DFT results

## orthorhombic perovskite CdTiO₃ (space group Pnma, orthorhombic)
r2SCANh results
remark: without LO-TO splitting
top zone-centre optical mode: 799 cm^-1
lab value: CdTiO3 (R-3): highest zone-centre phonon 694 cm⁻¹ (powder, Raman spectroscopy)

## BiInO₃ (space group Pna2₁, orthorhombic)
HSE06 results
κ_lat (a axis, 300 K, HSE06 BTE): 2.22 W m⁻¹ K⁻¹
κ_L along b at 300 K (BTE, HSE06): 2.05 W m⁻¹ K⁻¹
component of the lattice thermal conductivity tensor along c at 300 K (DFT-HSE06, BTE): 1.57 W m⁻¹ K⁻¹
Λ at κ_cum/κ_L = 0.5 (HSE06 phonon BTE, 300 K): 21.9 nm
mean lattice contribution to the thermal conductivity at 300 K with all elements monoisotopic (Boltzmann equation, HSE06): 1.95 W m⁻¹ K⁻¹
relative weight of the four-phonon channel in the scattering of phonons that carry heat, from HSE06-based Boltzmann transport at 300 K: 22.6 %

## LaYMgAl (space group P4mm)
HSE06 results
density of states within about 0.4 eV of the Fermi energy: 0.522 states/eV per atom

## KCd₂P₃O₁₀ (space group P2₁/m, monoclinic)
r2SCAN results
heat of formation: -2.24 eV per atom

## HfSiC₂ (space group Pmc2₁, orthorhombic)
r2SCAN results
unit-cell parameter a: 3.339 Å
unit-cell edge length b: 6.154 Å
unit cell dimension c: 4.932 Å
density: 7.557 g cm⁻³
mean nearest-neighbor separation: 1.946 Å
average distance between Hf and its 4 nearest neighbours: 2.177 Å

## C₇H₅ClN₂O₂ (space group P-1, triclinic)
r2SCAN+rVV10 results
E(VB) − E(VB−1): 0.43 eV

## MgSnP₁₄ (space group Pnma, orthorhombic)
HSE06 results
computed E_g (with SOC): 2.00 eV

## Er3Au3Sb4 (space group I-43d)
r2SCAN results
E(VB) − E(VB−1): 0.00 eV

## Sn₃Ge₂Pb (space group I-4m2, tetragonal)
HISS results
density of states within about 0.2 eV of the Fermi energy: 0.018 states/eV per atom

## LaCuSnTeSe₂ (space group Cmcm, orthorhombic)
r2SCAN+rVV10 results
mean La Bader volume: 22.0 Å3
mean Cu Bader volume: 15.1 Å3
mean Sn Bader volume: 24.9 Å3
mean Te Bader volume: 37.6 Å3
mean Se Bader volume: 32.7 Å3

## LaNiCuAl2 (space group P4/nmm)
r2SCAN results
real part of the dielectric function at 633 nm: -5.6
dielectric loss factor ε″ at 633 nm wavelength: 13

## CdIn₄P₄Se (space group R3m, rhombohedral), vacancy on the P sublattice, Wyckoff site 3a, x = 0, y = 0, z = 0.05
HSE06 results
remark: further charges may be stable
transition level ε(+1/+3) measured from the VBM: 0.37 eV
transition level ε(+1/+3) measured down from the CBM: 0.88 eV
transition level ε(-1/+1) measured from the VBM: 1.17 eV
transition level ε(-1/+1) measured down from the CBM: 0.08 eV

## amorphous Hf0.5Si0.5O1.45N0.36 on 4H-SiC
r2SCAN results
remark: a learned potential made the glass
insulator density: 5.659 g cm⁻³
high-frequency dielectric constant of the insulator: 3.457

## marcasite-type FeSe₂
PBEsol results
lowest Γ-point phonon frequency excluding acoustic modes (imaginary reported as negative): 149.4 cm^-1
average lattice thermal conductivity at 300 K: 29.91 W m⁻¹ K⁻¹
directionally averaged lattice thermal conductivity at 300 K without isotope scattering: 35.53 W m⁻¹ K⁻¹
lab value: thermal conductivity 7.96 W/(m K) (polycrystal, 99.7% dense, 300 K, less the electrons' part, laser flash)

## CaP₂ (space group P2₁/c, monoclinic)
HSE06 + SOC results
Seebeck coefficient α at 900 K without doping: 20 μV K⁻¹

## CaLa2Te4 (space group Cmcm)
r2SCAN+rVV10 results
hull distance: 111 meV atom⁻¹
cohesive energy (E_coh): 4.74 eV per atom
density: 5.33 g cm⁻³
E_form (SOC): -1.780 eV per atom

## ThGe2 (space group Cmcm)
r2SCAN results
average imaginary part of the interband relative permittivity (800–2500 nm): 40

## IrPdB (space group P21/m)
r2SCAN results
lightness (L*): 77
CIE 1976 a* coordinate: 0.00
b* (CIELAB color): 6
CIELAB chroma: 6

## TaW₃S₂Se₆ (space group Pm, monoclinic)
rVV10 results
density of states within about 0.4 eV of the Fermi energy: 0.289 states/eV per atom

## Ti4FeAu3 (space group P4/mmm), -0.75% biaxial strain in the (110) plane
PBEsol results
density of states within about 0.2 eV of the Fermi energy: 1.120 states/eV per atom
ΔE vs. the undeformed cell: 1.321 meV atom⁻¹
average of the two in-plane principal stresses (tension taken as positive): -1.553 GPa

## NiCu₂(10-10) surface (space group P-3m1, trigonal), 10.8 Å thick film
PBEsol results
density of states within about 0.2 eV of the Fermi energy: 0.699 states/eV per atom

## Rb₂LiGa₃F₁₂ (space group R-3m, rhombohedral)
r2SCAN results
volume: 14.4 Å³/atom

## Ba₂MnUO₆ (space group Fm-3m, cubic)
HSE06 results
ε_∞: 4.43
index of refraction: 2.10
birefringence Δn: 0.000
optical reflectivity at photon energies below E_g: 0.127
electronic polarizability α_e: 19.4 Å³ per formula unit

## CdZnTeSe (space group I212121)
r2SCAN+rVV10 results
remark: without LO-TO splitting
top zone-centre optical mode: 200 cm^-1